DFT results

Q: What does a learned potential, harmonic, on a structure that the potential relaxed and DFT didn't give for CaLu2Ag2S5 in C2/m?
A: The edge ratio ν_high/ν_low of the lowest-lying vibrational band gap predicted by an ML potential (1 for a gapless spectrum) is 1, the zero-point energy from a machine-learned potential is 30.8 meV/atom and the vibrational entropy at 298 K from a machine-learning potential is 372 J/(mol K).

Q: What does PBEsol give for BiRbS₂ in No. 166?
A: The entropy at 298.15 K is 162.84 J/(mol K).

Task: estimate the PBE result for rock-salt zirconium carbide (ZrC).
Answer: average linear thermal expansion coefficient at 300 K 5.900 ppm/K, Gruneisen gamma at 300 K 1.624, constant-pressure heat capacity (Cp) at 300 K 38.52 J/(mol K) and entropy at 298.15 K 34.28 J/(mol K)
In experiments on it, the linear thermal expansion coefficient is 6.73 10⁻⁶/K (B1), the heat capacity is 37.9 J/(mol K) (298 K) and the standard entropy is 7.96 cal/(mol K) (single crystal, 298.15 K).

Task: estimate the PBEsol result for AgAl in P-3m1.
Answer: entropy at 298.15 K 71.18 J/(mol K)

Q: What does r2SCAN, harmonic, at constant volume give for In₂RaPo₄ in No. 97?
A: The harmonic phonon specific heat Cph at 298 K using the r2SCAN functional is 172.2 J/(mol K).

Q: What does a learned potential, quasi-harmonic to first order, at constant pressure, on a structure that the potential relaxed and DFT didn't give for CuIr₄Mg₂SiB₂ in No. 127?
A: The heat capacity at constant pressure at 300 K by a learned potential is 219 J/(mol K).

Task: estimate the PET-OMat corrected by r2SCAN, by thermodynamic integration result for M-dysprosium tantalate (DyTaO4).
Answer: Tm 2198 K, ΔH_fus (DFT-corrected potential) 116.4 kJ/mol and volume change on fusion from a machine-learning potential with DFT corrections 11.1 %

Task: estimate the a learned potential, quasi-harmonic to first order, at constant pressure, on a structure that the potential relaxed and DFT didn't result for Ga₇Zn₂Pd₄Li₅ in No. 12.
Answer: heat capacity at constant pressure at 300 K by a learned potential 425 J/(mol K)

Q: What does a learned potential, harmonic, at constant volume, on a structure that the potential relaxed and DFT didn't give for cesium selenide (Cs2Se) in No. 129?
A: The harmonic phonon heat capacity at 298 K calculated with a machine-learned potential is 74.1 J/(mol K).
Measurements on Cs2Se (phase not stated) find a heat capacity of 76 J/(mol K) (298.15 K).

Task: estimate the harmonic phonons (r2SCAN+U, with PBE+U's Born charges) result for CoAs₂O₆ in No. 162.
Answer: ⟨ωph⟩ (r2SCAN+U) 444 cm^-1, maximum phonon frequency (r2SCAN+U) 782 cm^-1, vibrational zero-point energy at the r2SCAN+U level 82.5 meV/atom and harmonic isochoric heat capacity at 298 K from r2SCAN with a Hubbard U correction 153.0 J/(mol K)

Q: What does PBEsol give for aurostibite (gold diantimonide) (AuSb2) (at a pressure of 8 GPa)?
A: The min. optical phonon freq. at Γ (imag. as negative) is 33.09 cm^-1, the average linear thermal expansion coefficient at 300 K is 5.379 ppm/K, the Gruneisen gamma at 300 K is 1.159, the constant-pressure heat capacity (Cp) at 300 K is 73.50 J/(mol K) and the entropy at 298.15 K is 126.69 J/(mol K).
In experiments on AuSb2 (Pa-3) at ambient pressure, the heat capacity is 76.02 J/(mol K) (298.15 K, adiabatic calorimetry) and the standard entropy is 119.2 J/(mol K) (298 K).

Q: What does PBEsol+DMFT at 600 K with J = 0.5 eV, paramagnetic give for NiLaO₃ in No. 221 (j: 0.5, double counting: following, kelvin: 600)?
A: The DMFT gap in the paramagnetic phase is 0.0 eV, the effective mass enhancement from dynamical mean-field theory is 1.9, the Sommerfeld coefficient γ per formula unit from DMFT is 5.6 mJ/(mol K²), the largest long-lived local moment along one axis in paramagnetic DMFT is 0.3 μ_B and the maximum instantaneous local moment along a single axis (DMFT) is 1.22 μ_B.
Measurements on NiLaO3 (R-3c) find a band gap of 0 eV (a metal, no gap) and a Sommerfeld coefficient of 11.7 mJ/(mol K²) (on a single crystal).

Q: What does PBEsol give for Heusler InNi₂Mg in No. 225?
A: The min. optical phonon freq. at Γ (imag. as negative) is 139.2 cm^-1, the average linear thermal expansion coefficient at 300 K is 14.59 ppm/K, the Gruneisen gamma at 300 K is 1.922, the constant-pressure heat capacity (Cp) at 300 K is 97.28 J/(mol K) and the entropy at 298.15 K is 132.08 J/(mol K).

Q: What does PBEsol give for Ru₂LaSi₂ in No. 139?
A: The min. optical phonon freq. at Γ (imag. as negative) is 124.2 cm^-1, the average linear thermal expansion coefficient at 300 K is 7.029 ppm/K, the Gruneisen gamma at 300 K is 1.309, the constant-pressure heat capacity (Cp) at 300 K is 113.35 J/(mol K) and the entropy at 298.15 K is 140.05 J/(mol K).

Task: estimate the PET-OMAD-S (machine-learned potential) result for defect chalcopyrite CdGa2Te4 in I-4.
Answer: min. optical phonon freq. at Γ (imag. as negative) 50.35 cm^-1, average linear thermal expansion coefficient at 300 K 9.856 ppm/K, Gruneisen gamma at 300 K 0.662, constant-pressure heat capacity (Cp) at 300 K 169.89 J/(mol K) and entropy at 298.15 K 308.49 J/(mol K)

Q: What does PET-OMAD-S (machine-learned potential) give for NaCl-type rubidium bromide (RbBr)?
A: The average linear thermal expansion coefficient at 300 K is 43.31 ppm/K, the Gruneisen gamma at 300 K is 1.663, the constant-pressure heat capacity (Cp) at 300 K is 52.62 J/(mol K) and the entropy at 298.15 K is 108.78 J/(mol K).
Experiment gives RbBr (Fm-3m) a linear thermal expansion coefficient of 36.9 10⁻⁶/K (NaCl structure, 300 K, X-ray), a Grüneisen parameter of 1.537 (rock salt, single crystal, 295 K), a heat capacity of 52.84 J/(mol K) (298 K) and a standard entropy of 26 cal/(mol K) (NaCl type, 298 K).

Q: What does PBE give for α-calcium fluoride (CaF2) (at a pressure of 8 GPa)?
A: The min. optical phonon freq. at Γ (imag. as negative) is 290.0 cm^-1, the average linear thermal expansion coefficient at 300 K is 12.66 ppm/K, the Gruneisen gamma at 300 K is 1.560, the constant-pressure heat capacity (Cp) at 300 K is 65.19 J/(mol K) and the entropy at 298.15 K is 63.48 J/(mol K).
When CaF2 (Fm-3m) at ambient pressure is measured, the linear thermal expansion coefficient is 18.7 10⁻⁶/K and the heat capacity is 67.03 J/(mol K). When CaF2 (fluorite, Fm-3m) at ambient pressure is measured, the Grüneisen parameter is 1.679 (295.5 K) and the standard entropy is 68.6 J/(mol K) (298.15 K).

Task: estimate the PET-OMAD-S (machine-learned potential) result for hexagonal close-packed yttrium (Y) (at a pressure of 1 GPa).
Answer: min. optical phonon freq. at Γ (imag. as negative) 94.24 cm^-1, average linear thermal expansion coefficient at 300 K 6.695 ppm/K, Gruneisen gamma at 300 K 0.579, constant-pressure heat capacity (Cp) at 300 K 24.52 J/(mol K) and entropy at 298.15 K 44.56 J/(mol K)
In the lab, Y (P63/mmc) at ambient pressure shows a linear thermal expansion coefficient of 10.8 10⁻⁶/K (mean coefficient), a Grüneisen parameter of 0.89, a heat capacity of 25.8 J/(mol K) (273 to 373 K, mean over 0-100 C) and a standard entropy of 44.4 J/(mol K) (298.15 K, evaluated compilation).

Q: What does PBEsol give for CdZnTe2 in R3m?
A: The min. optical phonon freq. at Γ (imag. as negative) is 33.50 cm^-1, the average linear thermal expansion coefficient at 300 K is 7.354 ppm/K, the Gruneisen gamma at 300 K is 0.763, the constant-pressure heat capacity (Cp) at 300 K is 97.36 J/(mol K) and the entropy at 298.15 K is 176.72 J/(mol K).

Q: What does PET-OMAD-S (machine-learned potential) give for B2 ScCu in Pm-3m?
A: The average linear thermal expansion coefficient at 300 K is 13.72 ppm/K, the Gruneisen gamma at 300 K is 1.554, the constant-pressure heat capacity (Cp) at 300 K is 48.56 J/(mol K) and the entropy at 298.15 K is 74.00 J/(mol K).

Task: estimate the PBEsol, quasi-harmonic to first order, at constant pressure result for Ti₂HfB₆ in No. 191.
Answer: constant-pressure heat capacity at 300 K calculated with PBEsol 137.7 J/(mol K)

Task: estimate the PBEsol result for ordered Sc₀.₅In₀.₅N in No. 156.
Answer: min. optical phonon freq. at Γ (imag. as negative) 121.5 cm^-1, relative permittivity εr (electronic contribution, averaged over directions) 6.943, average linear thermal expansion coefficient at 300 K 3.118 ppm/K, Gruneisen gamma at 300 K 0.589, constant-pressure heat capacity (Cp) at 300 K 38.42 J/(mol K) and entropy at 298.15 K 40.34 J/(mol K)

Q: What does PBEsol, harmonic give for ThSnSe in P4/nmm?
A: The upper bound over lower bound of the lowest phononic bandgap from DFT-PBEsol (taken as 1 without a gap) is 1, the ZPE (PBEsol) is 22.3 meV/atom and the PBEsol vibrational entropy S_vib at 298 K is 121.2 J/(mol K).

Task: estimate the PET-OMAD-S (machine-learned potential) result for GaBNP in No. 156.
Answer: min. optical phonon freq. at Γ (imag. as negative) 150.7 cm^-1, average linear thermal expansion coefficient at 300 K 4.068 ppm/K, CTE perpendicular to c at 300 K 4.063 ppm/K, αc at 300 K 4.078 ppm/K, Gruneisen gamma at 300 K 0.820 and constant-pressure heat capacity (Cp) at 300 K 66.92 J/(mol K)